r2SCAN + SOC gives positive charge carriers (holes) in trigonal Ba3P2S8 (P-3m1) a Seebeck coefficient at 300 K (doping 1e+18 per cm³) of 521 μV/K, a Seebeck coefficient at 300 K (doping 1e+19 per cm³) of 322 μV/K, a Seebeck coefficient at 300 K (doping 1e+20 per cm³) of 129 μV/K and a Seebeck coefficient at 300 K (doping 1e+21 per cm³) of 64 μV/K.

DFT-r2SCAN predicts that a (101) slab of monoclinic NaLi2ErO3 (sodium lithium erbium oxide) (P21/c) has a surface energy of 0.95 J/m².

DFT-r2SCAN gives a (10-14) slab of rhombohedral Ca2BiTaO6 (calcium bismuth tantalum oxide) (R3) a surface energy of 0.99 J/m².

r2SCAN+U and HSE06 gives BaMnO3 (P63cm) (remark: signs depend on the cell's orientation) a piezoelectric strain coefficient (d15) of -1.9 pC/N, a piezoelectric strain coefficient (d31) of -1.5 pC/N and a piezoelectric strain coefficient (d33) of -7.5 pC/N.

r2SCAN+rVV10 shifted to the HSE06 gap gives K2Nb3Br9 (C2/m) a refractive index at 589 nm (perpendicular to the ab plane) of 2.13, a refractive index at 589 nm (along b) of 2.17 and a refractive index at 589 nm (along a) of 2.25.

DFT-PBEsol predicts that tetragonal Ga2Se3 (gallium selenide) (I41md) has a volume of 27.5 Å³ per atom. When Ga2Se3 (Cc) is measured, the volume is 24.56 Å³/atom (diffraction).

r2SCAN+rVV10 predicts that a-Ge–Sb–Te–Se (38 at.% Ge, 6 at.% Sb, 29 at.% Te and 27 at.% Se) (remark: a learned potential made the glass; this method failed its lab check; its conductivities tend to be low) has a Allen-Feldman thermal conductivity at 300 K of 0.161 W/(m K) and a thermal diffusivity at 300 K of 0.121 mm²/s.

r2SCAN+U+rVV10 gives triclinic MnC4H4O4·4H2O (P-1) a bulk over shear modulus of 3.37, a longitudinal sound speed of 5.04 km/s, a transverse sound speed of 2.32 km/s, a mean sound speed of 2.62 km/s, a Debye temperature of 387 K and a minimum lattice thermal conductivity of 1.3 W/(m K).